Calculated properties

EuGe2-type SrGe2 by PBEsol → volume 24.7 Å^3/atom [measured: volume 25.11 Å³/atom (diffraction)]
tetragonal rutile SnO2, at 6 GPa by PBEsol → calculated bandgap energy 1.15 eV [measured: SnO2 (rutile, P42/mnm) at ambient pressure: band gap 3.5 eV]
LiAg7 (Fm-3m), +4.5% shear strain between [001] and [110] by PBE+rVV10L → elastic strain energy 5.299 meV/atom, shear stress component 2.233 GPa
NpCu2Ge2 (I4/mmm) by r2SCAN → net spin moment 0.00 μB per atom
Lu2PS (P4/mmm) by r2SCAN → calculated bandgap energy 0.00 eV
spinel CuTi2S4 by PBEsol, at 300 K with vibrations → V(300 K) from PBEsol including phonons 17.35 Å^3/atom [measured: volume 17.89 Å³/atom (293 K, diffraction)]
Al5P3As2 (I-4m2) by PBE → εs 10.9
TiP2 (Pnma), no spin by r2SCAN → density ρ 4.28 g cm⁻³, atomization energy per atom 4.70 eV/atom, density of states at the Fermi level 0.20 per eV per atom [measured: TiP2 (phase not stated): density 4.272 g/cm³ (X-ray)]
TeSeO4 (Ima2) by r2SCAN with independent particles and HSE06's gap, at long wavelengths → static birefringence Δn (IPA) 0.274, index of refraction n(λ → ∞) at the independent-particle level 2.06
FeCr3O6 (R3) by r2SCAN → formation energy per atom -2.23 eV/atom
LaMg2 (Fd-3m) by PBEsol (remark: without LO-TO splitting) → highest optical phonon frequency at Γ 305 cm⁻¹
KSr3Ge4 (Pmm2) by PBEsol → density ρ 4.30 g cm⁻³, density of states at the Fermi level 0.29 per eV per atom
Na4FeO5 (P4/n) by r2SCAN+U → maximum on-site magnetic moment 2.43 μB, saturation magnetic polarisation Js 0.00 T, min(E_non-FM) − EFM -6 meV per magnetic atom
Sc2ZrAs (I-4) by r2SCAN, from the Fermi surface → mean plasma frequency 1.52 eV
LuPtGe (Pnma) by r2SCAN → width of the hyperbolic energy window 0.00 eV, CIELAB chroma 4, L* 72, a* -2, CIE 1976 colour parameter b* 3, smallest principal plasma frequency ħω_p 3.75 eV
Lu2ScRuC4 (Immm) by r2SCAN → net spin moment 0.00 μB per atom
SrGaSnH (P3m1) by HSE06@PBE → calculated bandgap energy 0.94 eV
Na4Al2Si4O13 (I-42m) by r2SCAN → density ρ 2.38 g cm⁻³, ΔE vs. competing phases 96 meV/atom, atomization energy per atom 5.70 eV/atom
HfGeO4 (I41/a) by HSE06 → formation energy per atom -2.68 eV/atom
wurtzite AlN (P63mc), +2% biaxial strain in the (0001) plane, other dimensions held by LDA → hole effective mass (harmonic mean over directions) 0.658 m₀, elastic strain energy 13.02 meV/atom, avg. in-plane stress (+ = tension) 9.917 GPa
Na3YF6 (Pc) by a switching path (energies and Berry phases in r2SCAN) → intrinsic ferroelectric switching field Esw 14.7 MV/cm
Sn5O2(PO4)2 (C2) by HSE06 → calculated minimum vertical gap between the valence and conduction bands 3.23 eV
MgCdB2O5 (Pc) by r2SCAN → net spin moment 0.00 μB per atom
Cd4Mg2S3Se3 (P-3m1) by MACE-MPA-0 (machine-learned potential) → bulk modulus 63 GPa
SrNb2O6 (P-31m) by r2SCAN → formation energy per atom -3.10 eV/atom
LiN3 (R-3m) by PBEsol → volume 10.9 Å^3/atom
CoCuIn (P63/mmc) by PBEsol → net spin moment 0.36 μB per atom
CaCrS4 (I41/amd) by RPBE (remark: doubtful: it includes the strain energy of another functional's geometry) → formation energy per atom -0.71 eV/atom
AuCuSn2 (P-6m2) by PBEsol (remark: doubtful) → density of states within about 0.4 eV of the Fermi energy 0.337 states/eV per atom
BaAgO2 (P4/mmm) by PBEsol → formation energy per atom -1.51 eV/atom
O1-LiTiS2 by r2SCAN → density ρ 3.06 g cm⁻³, ΔE vs. competing phases -36 meV/atom, atomization energy per atom 4.68 eV/atom, density of states at the Fermi level 0.31 per eV per atom
LiNiMn2F7 (P-1) by r2SCAN+U → formation energy per atom -2.78 eV/atom